Computed values

Ag6Al6MoTi2W [#69], +2.4% uniaxial strain along [010]
functional: mBEEF
calculated band gap: 0.0 eV

orthorhombic BeCd$_2$O$_3$ [Pmc2$_1$]
functional: r2SCAN
calculated band gap: 0.5 eV

cubic AlIn$_{26}$P$_{27}$ [F$\bar{4}$3m]
functional: HSE06
calculated band gap: 1.5 eV

Cu24Al7Sb [Imm2]
functional: r2SCAN
calculated band gap: 0.0 eV

hexagonal RuScSi [P$\bar{6}$2m]
functional: HSEsol
calculated band gap: 0.0 eV
measured: RuScSi (Pnma): band gap 0 eV (a metal, no gap)

rhombohedral ScFe$_2$BiO$_6$ [R3]
functional: HSE06
calculated band gap: 3.0 eV

tetragonal Pd$_3$Ir [I4/mmm]
functional: HSE03
calculated band gap: 0.0 eV

tetragonal AlNiSrSi$_2$ [I$\bar{4}$m2]
functional: r2SCAN
calculated band gap: 0.0 eV

cubic PbTm3Si [Pm-3m]
functional: r2SCAN
calculated band gap: 0.0 eV

orthorhombic BeCd$_3$Te$_4$ [Pmn2$_1$]
functional: HSE06
calculated band gap: 2.0 eV

triclinic K$_2$NF$_7$ [P$\bar{1}$]
functional: HSE06
calculated band gap: 4.5 eV

monoclinic GeSb$_2$O$_7$ [C2/c]
functional: r2SCAN+rVV10
calculated band gap: 1.6 eV

triclinic Er$_2$Te$_4$SO$_{14}$ [P$\bar{1}$]
functional: HSE06
remark: 4f levels left out
calculated band gap: 4.9 eV

orthorhombic Ni$_3$As$_2$O$_8$
functional: r2SCAN+U
calculated band gap: 3.0 eV

tetragonal ordered Ga$_{0.5}$Al$_{0.5}$S [I4/mcm]
functional: MN12-SX
calculated band gap: 1.2 eV

trigonal Cu$_2$LaBaGe$_2$ [P$\bar{3}$m1]
functional: HSE12+SOC
calculated band gap: 0.0 eV

orthorhombic KHO [Cmc2$_1$]
functional: GW (G0W0 from HSE06)
calculated band gap: 7.2 eV

orthorhombic Al$_2$Ca$_5$As$_6$ [Pbam]
functional: HSE06
calculated band gap: 0.9 eV

trigonal USrRbBr$_6$ [P$\bar{3}$1c]
functional: HSE06
calculated band gap: 3.3 eV

Cs2H2SSe [Pm]
functional: revPBE0
calculated band gap: 4.8 eV

monoclinic HoRbCs$_2$Cl$_6$ [P2$_1$/c]
functional: HSE06
remark: 4f levels left out
calculated band gap: 6.8 eV

tetragonal NiCoTi$_4$ [P4/mmm]
functional: r2SCAN
calculated band gap: 0.0 eV

orthorhombic ordered Cu$_2$Se$_{2.5}$S$_{0.5}$ [Pmmn]
functional: HSE06
calculated band gap: 0.0 eV

tetragonal Ni$_2$ScSi$_2$ [I4/mmm]
functional: HSE06
calculated band gap: 0.0 eV

cubic Cu$_2$PdPt [Fm$\bar{3}$m]
functional: HISS+SOC
calculated band gap: 0.0 eV

orthorhombic Cd$_3$Mg$_2$Se$_2$Te$_3$(100) [Imm2], 8.9 Å thin film
functional: HISS
remark: doubtful: the cells may differ in a second way, such as a distortion that only some of them made, so their differences needn't come from the stated change
calculated band gap: 2.7 eV

tetragonal CuAsSe$_4$ [I4$_1$md]
functional: HSE06
calculated band gap: 0.0 eV

hexagonal PtTiSi [P6$_3$mc]
functional: HSEsol
calculated band gap: 0.0 eV

Bi8PdSi7O28 [P1]
functional: HSE06
calculated band gap: 1.2 eV

tetragonal ZnLiKSe$_2$ [I$\bar{4}$m2]
functional: HSE06
calculated band gap: 2.9 eV

trigonal Sn$_2$TiVC$_4$ [P3m1], using the HfTiSn$_2$C$_4$ cell parameters
functional: HSE06
calculated band gap: 0.0 eV

orthorhombic Sn$_3$Pb$_3$Cd$_2$S$_8$ [Pmm2], uniaxially strained by +0.5% along [100]
functional: r2SCAN0
calculated band gap: 0.9 eV